| composition | volume of the conventional unit cell [Å³], measured |
|---|---|
| ThOS (tetragonal, P4/nmm, 6 atoms per cell) | 105.9 |
| LaH15C5Br3O5 (Pna21, 116 atoms per cell, 173 K, diffraction) | 1547 |
| Mn2Sb (tetragonal Cu2Sb-type, P4/nmm, Z = 2, powder, 300 K, XRD Rietveld refinement) | 108.8 |
| EuS (Fm-3m, 8 atoms per cell) | 212.8 |
| C3H4O (P-1, Z = 4, 301 K, diffraction) | 292.7 |
| KNaV2O6 (C2/c, 40 atoms per cell, 296 K, diffraction) | 602.6 |
| SrPH10S3O5 (P-1, 80 atoms per cell, 223 K, diffraction) | 953.6 |
| TlHg (Pm-3m, 2 atoms per cell, diffraction) | 51.27 |
| Ga4Bi2O9 (Pnma, 60 atoms per cell, 293 K, diffraction) | 619.3 |
| HfW2 (Fd-3m, 24 atoms per cell, diffraction) | 434 |
| TaIr3 (Pm-3m, Z = 1, diffraction) | 58.82 |
| Sr2SnS3F2 (Pnma, Z = 4, diffraction) | 665.4 |
| Rb2HgO2 (I4/mmm, Z = 2, diffraction) | 243.9 |
| Ir2MnGa (L21, Fm-3m, 16 atoms per cell, 298 K) | 221.4 |
| GdNi2 (Fd-3m, Z = 8) | 374.2 |
| NbO (Pm-3m, 6 atoms per cell, 298 K, stoichiometric NbO1.000) | 74.68 |